- Ag2NaPd3O6 (P2/m): DFT-r2SCAN theoretical energy band gap 0.00 eV
- TiPdGe (Pnma), -0.5% uniaxial strain along [001]: DFT-PBEsol mean atomic volume 15.1 A^3/atom; vs measured: unstrained TiPdGe (P-62m): volume 15.52 Å³/atom (293 K, diffraction)
- Y2SiCl2 (P-3m1): DFT-HSE06 theoretical energy band gap 0.28 eV
- TiSi2O6 (P42/mnm): DFT-r2SCAN r2SCAN Boltzmann-transport lattice thermal conductivity κl along the best-conducting direction at room temperature 16.82 W/mK
- TlAg2PdF8 (Cmmm): r²SCAN shifted to the HSE06 gap theoretical onset–gap separation (E_onset − E_gap) 0.11 eV, direct absorption onset at α = 10 μm⁻¹ 1.84 eV, photovoltaic efficiency limit of a 0.5 μm film from direct optical transitions 26.8 %
- SrNa2Se2 (P-3m1): SOGGA E_f -1.37 eV per atom
- CrWP (Pnma): DFT-r2SCAN elastic stiffness constant C44 165 GPa, elastic stiffness constant C55 86.4 GPa, elastic stiffness constant C66 154 GPa
- Be4TeO7 (F-43m): DD-r²SCANH with spin-orbit coupling theoretical energy band gap 5.41 eV
- LaLuO3(100)/Ag(110) stack: r²SCAN+rVV10 (remark: this method missed its lab check) optical dielectric constant of the film along the surface normal 4.44
- SnAl2BaS6 (C2/c): r²SCAN+rVV10 mean Ba on-site force constant 92 N/m, mean Al on-site force constant 203 N/m, mean Sn on-site force constant 143 N/m, mean S on-site force constant 133 N/m
- ordered Sr0.5Ca0.5Ag, (110)-oriented slab, ~11 Å thick, outermost Ca replaced by Ba: DFT-HSE06 theoretical energy band gap 0.00 eV
- YNaSiO4 (Pnma): DFT-r2SCAN bulk modulus K 104 GPa
- C14H12O2Se (C2/c): r²SCAN+rVV10 splitting of the top two valence bands 0.00 eV
- GaPSeS3 (P1), Mg on Ga's site: r²SCAN with HSE06 band edges (remark: further charges may be stable) trap level Et − Ev (0/−) 0.74 eV, trap depth Ec − Et (0/−) 2.40 eV
- WRh3/AlN(000-1) stack: r²SCAN with HSE06 band edges (remark: this method failed its lab check) n-type Schottky barrier height 2.53 eV, p-type Schottky barrier height 3.08 eV
- ZnLaAsO (R-3m): DFT-r2SCAN bulk modulus K 90 GPa
- Hf4C2AsTe (P-6m2), carbon-site phosphorus, 1/8 substitution: DFT-HSE06 D(E) averaged from about 0.4 eV below to about 0.4 eV above EF 0.214 states/eV per atom
- LiPdInF6 (P42nm): r²SCAN shifted to the HSE06 gap real part of the refractive index at 589 nm with the electric field perpendicular to c 1.56, refractive index along the c axis at 589 nm 1.59
- LaCa2PO6 (P21/c): DFT-PBEsol E_f -2.86 eV per atom
- Sc2RuZn4 (P4/nmm), Cu substituting for Zn, 1 in 16: AM05 D(E) averaged from about 0.4 eV below to about 0.4 eV above EF 0.409 states/eV per atom
- BiSeI (Pnma), electrons: HSE06 + spin-orbit coupling thermoelectric power (TEP) at room temperature with doping of 1e+18 per cubic centimetre -575 uV/K, thermoelectric power (TEP) at room temperature with doping of 1e+19 per cubic centimetre -376 uV/K, thermoelectric power (TEP) at room temperature with doping of 1e+20 per cubic centimetre -178 uV/K, thermoelectric power (TEP) at room temperature with doping of 1e+21 per cubic centimetre -19 uV/K
- RuAgF4 (P21/c): LAK (remark: the magnetic order is undecided) maximum on-site magnetic moment 0.63 μB, magnetic polarization J 0.14 T, energetic preference for ferromagnetism over the lowest-lying alternative ordering 1 meV per magnetic atom
- AgFr2Cl5 (P4/mmm): DFT-PBEsol E_f -1.19 eV per atom
- CaGeO3 (P-1), germanium-site antimony, 2i position, fractional coordinates 0.15, 0.91, 0.22: r²SCAN with HSE06 band edges (remark: further charges may be stable) ZPL for capture of a valence-band hole (initial charge state -1) 3.57 eV, Franck–Condon shift for hole capture at charge -1 1.24 eV, average vibrational quantum for hole capture by a center of charge -1 58 meV, Huang–Rhys factor (lower bound) for hole capture in the -1 charge state 21.5, emission peak energy for radiative hole capture in charge state -1 2.33 eV
- Al0.745Ga0.255As (F-43m), substitutionally disordered alloy: DFT-r2SCAN mixing energy 2.5 meV/atom, interaction parameter Ω 0.026 eV per shared site, density ρ 4.10 g/cm3, relative volume of mixing ΔV_mix/V_Vegard 0.0 %
- CdHgS2 (C2), +2.4% biaxial strain in the (010) plane, other dimensions held: DFT-PBEsol (remark: doubtful) mean high-frequency relative permittivity 9.066, static refractive index n(0) averaged over directions 3.011
- Al2Cu9Y3 (Immm): DFT-r2SCAN shear modulus of elasticity 38.9 GPa, Young's modulus E 104 GPa, Poisson's ratio 0.34, density ρ 6.64 g/cm3, hydrostatic bulk modulus 106 GPa, universal anisotropy index A^U 0.27
- BiSnCu (F-43m), under 3 GPa pressure: DFT-PBEsol (remark: without LO-TO splitting) highest phonon wavenumber at q = 0 (without LO–TO splitting) 125 cm-1
- ordered In0.5Ga0.5Sb (Cm): DFT-PBEsol (remark: without LO-TO splitting) highest phonon wavenumber at q = 0 (without LO–TO splitting) 207 cm-1
- face-centered cubic Pd, substitutional platinum, 1/27 substitution: SevenNet-0 (machine-learned potential) substitution energy -0.07 eV
- TlCrH2Cl8 (P-1): r²SCAN+U+rVV10 separation of the two highest valence bands in the VBM spin channel 0.00 eV
- Al6As5Sb (C222): DFT-PBEsol lowest Γ-point phonon frequency excluding acoustic modes (imaginary reported as negative) 74.79 cm-1